Simulation summary

Crystal  Symmetry  Case  Theory  Result  measured
Zr2RePd  #225  compare: structure  DFT-PBEsol  V0 (PBEsol) 17.66 Å³ per atom; E_form at the PBEsol level -0.465 eV per atom  -
Chevrel-phase PbMo6S8  -  compare: mixture  DFT-PBEsol  V0 (PBEsol) 18.17 Å³ per atom; E_form at the PBEsol level -0.755 eV per atom; maximum local magnetic moment (PBEsol) 0.00 μB  volume 18.63 Å³/atom (diffraction)
ScRu4B4  #142  compare: mixture  DFT-PBEsol  V0 (PBEsol) 11.02 Å³ per atom; E_form at the PBEsol level -0.483 eV per atom  -
CoP2  #58  compare: structure  DFT-PBEsol  V0 (PBEsol) 12.65 Å³ per atom; E_form at the PBEsol level -0.638 eV per atom  -